| compound | space group | case | theory | result | measured |
|---|---|---|---|---|---|
| Ag2S | #63 | Hg_Ag (6-fold site), 1 in 16 | PBEsol | lattice parameter along the a axis 4.532 angstrom; b 7.118 angstrom; lattice parameter c 7.437 angstrom; doped-site bond distance d_avg, averaged over the 2 nearest neighbours 2.810 angstrom; ΔV_atom/V_atom 2.508 % | - |
| Na2PdO3 | C2/m | - | r²SCAN | lattice parameter along the a axis 5.374 angstrom; b 9.308 angstrom; lattice parameter c 5.590 angstrom | - |
| Bi4Pt3Te2 | #157 | I_Te, 1 in 6 | r²SCAN | lattice parameter along the a axis 7.144 angstrom; lattice parameter c 5.547 angstrom; doped-site bond distance d_avg, averaged over the 3 nearest neighbours 2.808 angstrom; ΔV_atom/V_atom 0.719 % | - |
| ZnCs2Si | #63 | -2% biaxial strain in the (001) plane | HSE06 | lattice parameter along the a axis 11.42 angstrom; b 7.840 angstrom; lattice parameter c 6.792 angstrom; calculated density 3.924 g/cm3; average nearest-neighbour interatomic distance 3.062 angstrom; shortest Cs–neighbor distance in the first coordination shell 3.754 angstrom | - |
| NaCl-type AgF | - | - | revPBE | lattice parameter along the a axis 5.126 angstrom | a = 4.92 Å (rocksalt, 298 K) |
| Au2Ni | #12 | at 8 GPa | PBEsol | lattice parameter along the a axis 9.258 angstrom; b 2.797 angstrom; lattice parameter c 7.168 angstrom; calculated density 17.61 g/cm3; average nearest-neighbour interatomic distance 2.528 angstrom; shortest Ni–neighbor distance in the first coordination shell 2.407 angstrom | - |
| GaIrRuCa2Si | #25 | - | r²SCAN | lattice parameter along the a axis 4.268 angstrom; b 4.272 angstrom; lattice parameter c 6.793 angstrom; calculated density 6.319 g/cm3; average nearest-neighbour interatomic distance 2.621 angstrom; shortest Ca–neighbor distance in the first coordination shell 2.986 angstrom | - |
| Nb2Mn | I4/mcm | - | r²SCAN | lattice parameter along the a axis 6.200 angstrom; lattice parameter c 5.105 angstrom; calculated density 8.148 g/cm3; average nearest-neighbour interatomic distance 2.620 angstrom; average distance from Nb to its 15 nearest neighbors 3.037 angstrom | - |
| Al2Fe3Mn | #65 | at 8 GPa | PBEsol | lattice parameter along the a axis 3.961 angstrom; b 11.82 angstrom; lattice parameter c 2.764 angstrom; calculated density 7.092 g/cm3; average nearest-neighbour interatomic distance 2.381 angstrom; shortest Mn–neighbor distance in the first coordination shell 2.352 angstrom | - |
| LiMgCu12Al2 | Imm2 | -1.6% biaxial strain in the (010) plane | r²SCAN | lattice parameter along the a axis 5.083 angstrom; b 8.522 angstrom; lattice parameter c 8.770 angstrom; calculated density 7.411 g/cm3; average nearest-neighbour interatomic distance 2.506 angstrom; shortest Li–neighbor distance in the first coordination shell 2.497 angstrom | - |
| D88 Zr5Si3 | - | - | LAK | lattice parameter along the a axis 8.059 angstrom; lattice parameter c 5.636 angstrom | a = 7.885, c = 5.558 Å (Mn5Si3 type) |
| mixed-valence perovskite AuCsI3 | - | - | optB88-vdW | lattice parameter along the a axis 8.283 angstrom; lattice parameter c 12.050 angstrom | a = 8.285, c = 12.085 Å (tetragonal distorted perovskite, single crystal, 298 K, single-crystal X-ray diffraction) |
| NbS3-I | P-1 | Mo substituting for Nb (site 1 of 2), 1 in 8 | r2SCAN+D3(BJ) | lattice parameter along the a axis 4.954 angstrom; b 6.726 angstrom; lattice parameter c 9.094 angstrom; doped-site bond distance d_avg, averaged over the 8 nearest neighbours 2.507 angstrom; ΔV_atom/V_atom -1.253 % | - |
| Hf2Na2O5 | #12 | - | r²SCAN | lattice parameter along the a axis 12.62 angstrom; b 3.857 angstrom; lattice parameter c 6.078 angstrom; calculated density 5.432 g/cm3; average nearest-neighbour interatomic distance 2.014 angstrom; cell angle beta (conventional cell) 93.71 ° | - |
| siderite (FeCO3) | R-3c | - | optB88-vdW | lattice parameter along the a axis 4.702 angstrom; lattice parameter c 15.204 angstrom | a = 4.688, c = 15.375 Å (siderite) |
| Zr2SiC | P63/mmc | - | r²SCAN | lattice parameter along the a axis 3.325 angstrom; lattice parameter c 13.56 angstrom; calculated density 5.695 g/cm3; average nearest-neighbour interatomic distance 2.446 angstrom | - |
| ZnBi2B2O7 | #32 | - | BEEF-vdW | lattice parameter along the a axis 10.993 angstrom; b 11.164 angstrom; lattice parameter c 4.975 angstrom | a = 10.823, b = 11.016, c = 4.884 Å (293 K, diffraction, on the paper's own axes) |
| AuNiPd6 | #123 | spins ferromagnetic | r²SCAN | lattice parameter along the a axis 3.918 angstrom; lattice parameter c 7.741 angstrom; calculated density 12.49 g/cm3; average nearest-neighbour interatomic distance 2.705 angstrom | - |
| ordered Ti2Sn0.5Ge0.5AsTe2 | #121 | at 3 GPa | r2SCAN+D3(BJ) | lattice parameter along the a axis 5.408 angstrom; lattice parameter c 16.00 angstrom; calculated density 7.403 g/cm3; average nearest-neighbour interatomic distance 2.759 angstrom; shortest Ti–neighbor distance in the first coordination shell 2.709 angstrom; maximum first-shell Ti–neighbour separation r_max 3.004 angstrom | - |
| Au3Cd | I4/mmm | - | r²SCAN | lattice parameter along the a axis 4.163 angstrom; lattice parameter c 8.359 angstrom; calculated density 16.13 g/cm3; average nearest-neighbour interatomic distance 2.943 angstrom; shortest Cd–neighbor distance in the first coordination shell 2.943 angstrom; maximum first-shell Cd–neighbour separation r_max 2.949 angstrom | - |
| bismuthinite (Bi2S3) | #62 | -1.6% uniaxial strain along [001] | r2SCAN+D3(BJ) | lattice parameter along the a axis 11.41 angstrom; b 3.997 angstrom; lattice parameter c 10.90 angstrom; calculated density 6.870 g/cm3; average nearest-neighbour interatomic distance 2.660 angstrom; shortest Bi–neighbor distance in the first coordination shell 2.614 angstrom | Bi2S3 (Pnma): a = 11.316, b = 3.971, c = 11.178 Å (diffraction, on the paper's own axes); unstrained Bi2S3 (orthorhombic, Pnma): density 6.78 g/cm³ (298 K) |
| Pb5(PO4)3Cl | P63/m | - | BLYP | lattice parameter along the a axis 10.391 angstrom; lattice parameter c 7.452 angstrom | a = 9.99, c = 7.33 Å (pyromorphite) |
| 1T-HfSe2 | #164 | -2% uniaxial strain along [0001] | r2SCAN+D3(BJ) | lattice parameter along the a axis 3.750 angstrom; lattice parameter c 6.074 angstrom; calculated density 7.553 g/cm3; average nearest-neighbour interatomic distance 2.661 angstrom; shortest Se–neighbor distance in the first coordination shell 2.661 angstrom; maximum first-shell Se–neighbour separation r_max 2.661 angstrom | unstrained HfSe2 (1T, P-3m1): a = 3.76 Å (single crystal, 20 K, electron diffraction in EELS spectrometer); unstrained HfSe2 (P-3m1): density 7.46 g/cm³ |
| Zr2La2O7 | #12 | - | r²SCAN | lattice parameter along the a axis 7.188 angstrom; b 10.04 angstrom; lattice parameter c 5.651 angstrom; calculated density 4.738 g/cm3; average nearest-neighbour interatomic distance 2.058 angstrom; cell angle beta (conventional cell) 100.5 ° | Zr2La2O7 (pyrochlore, Fd-3m): density 6 g/cm³ (theoretical density from XRD lattice parameter, X-ray diffraction) |